With r2SCAN+rVV10, we obtain for GST (Cm) a modulus of volume elasticity of 32 GPa. Experiment gives Ge2Sb2Te5 (Fm-3m) a bulk modulus of 39 GPa (X-ray diffraction under pressure).